Within r2SCAN+D3(BJ), InScRbCsO<sub>4</sub> in P2/m (in the CsRbTlInO<sub>4</sub> lattice) is found to have an ε<sub>s</sub> of 43.3.

Rb3RhH6 in Fm-3m (-2.4% uniaxial strain along [110], other dimensions held) was studied in GGA-PBEsol, where its ε<sub>s</sub> equals 7.9.

Within r2SCAN meta-GGA, FeAsP in Pmn2<sub>1</sub> is found to have an ε<sub>s</sub> of 33.1.

Within GGA-PBEsol, AgSr<sub>2</sub>O<sub>2</sub>Br in R-3m is found to have an ε<sub>s</sub> of 7.7.

Within r2SCAN and r2SCAN+rVV10, Ga<sub>2</sub>TeSe<sub>4</sub> in I4/m is found to have an ε<sub>s</sub> of 18.2.

MnGeO3 in C2/c was studied in r2SCAN+U and HSE06, where its ε<sub>s</sub> equals 9.9.

SnBaGe<sub>3</sub>O<sub>9</sub> in P-6c2 was studied in r2SCAN meta-GGA, where its ε<sub>s</sub> equals 8.8. Measurements on it find a static permittivity of 8.53 (powder, microwave measurement at 14.41 GHz).

KCa(CO3)F in P-6m2 was studied in r2SCAN meta-GGA, where its ε<sub>s</sub> equals 7.4.

Within r2SCAN meta-GGA, tetragonal As<sub>2</sub>O<sub>5</sub> is found to have an ε<sub>s</sub> of 9.0.

Within r2SCAN and HSE06, Hf<sub>3</sub>Gd<sub>4</sub>O<sub>12</sub> in P-1 is found to have an ε<sub>s</sub> of 17.6.

Within r2SCAN+D3(BJ)-ATM, CaSr<sub>5</sub>O<sub>6</sub> in C2/m is found to have an ε<sub>s</sub> of 17.2.

Pb2ZrTiO6 in R3m was studied in r2SCANh, where its ε<sub>s</sub> equals 123.7. Measurements on PbZr0.5Ti0.5O3 (alloy) find a static permittivity of 1800.

Within GGA-PBEsol, ZnS in P4<sub>2</sub>/mnm is found to have an ε<sub>s</sub> of 8.5. In the lab, ZnS (cubic, F-43m) shows a static permittivity of 8.4.

Within r2SCAN meta-GGA, SrSiF in R-3m is found to have an ε<sub>s</sub> of 12.7.

Within r2SCAN+D3(BJ)-ATM, Sr2AlAsO6 in Fm-3m is found to have an ε<sub>s</sub> of 16.6.

BaCaSe2 in P63/mmc (on the lattice of BaCaS2) was studied in GGA-PBEsol, where its ε<sub>s</sub> equals 10.6.

K2NiF4-type Ca<sub>2</sub>SiO<sub>4</sub> in I4/mmm ((100) biaxial strain, ε = +1%) was studied in GGA-PBEsol, where its ε<sub>s</sub> equals 16.9.

Rb<sub>3</sub>SeO<sub>4</sub>H in P-43m was studied in GGA-PBEsol, where its ε<sub>s</sub> equals 6.3.

Within PBEsol+U, Eu(ClO4)3 in P63/m is found to have an ε<sub>s</sub> of 7.8.

Within AM05, B<sub>4</sub>As<sub>3</sub>P in P-43m (remark: doubtful) is found to have an ε<sub>s</sub> of 9.9.

Within GGA-PBEsol, Na<sub>3</sub>SH in Pm-3m (remark: doubtful) is found to have an ε<sub>s</sub> of 14.9.

monoclinic Sc<sub>2</sub>O<sub>3</sub> was studied in r2SCAN meta-GGA, where its ε<sub>s</sub> equals 23.3. Measurements on Sc2O3 (phase not stated) find a static permittivity of 14 (single crystal, 298 K, 50 Hz to 50 kHz).

Within r2SCAN+U and HSE06, CoMgP<sub>4</sub>O<sub>12</sub> in C2/c is found to have an ε<sub>s</sub> of 5.5.

orthorhombic Mo<sub>3</sub>In<sub>2</sub>O<sub>12</sub> was studied in r2SCANh, where its ε<sub>s</sub> equals 6.2.

Ho2Ru2O7 in Fd-3m was studied in PBEsol+U, where its ε<sub>s</sub> equals 20.0.

InAlO3 in R3m was studied in GGA-PBEsol, where its ε<sub>s</sub> equals 10.2.

Within GGA-PBEsol, AgAlO2 in Pna21 (-3.6% biaxial strain in the (001) plane, other dimensions held) (remark: doubtful) is found to have an ε<sub>s</sub> of 8.8.

Within r2SCAN meta-GGA, Zr<sub>3</sub>HfO<sub>8</sub> in Pm is found to have an ε<sub>s</sub> of 27.5.

Within r2SCAN+U and HSE06, MnNa<sub>2</sub>P<sub>5</sub>O<sub>15</sub> in P2<sub>1</sub>/m is found to have an ε<sub>s</sub> of 5.7.

CrEuTeO<sub>6</sub> in P-31c was studied in PBEsol+U, where its ε<sub>s</sub> equals 13.8.

Al<sub>10</sub>PdBa<sub>3</sub>O<sub>20</sub> in C2/m was studied in r2SCAN meta-GGA, where its ε<sub>s</sub> equals 10.0.

Ga<sub>2</sub>Ag<sub>2</sub>Te<sub>3</sub>Se in C2 was studied in r2SCAN and r2SCAN+rVV10, where its ε<sub>s</sub> equals 11.8.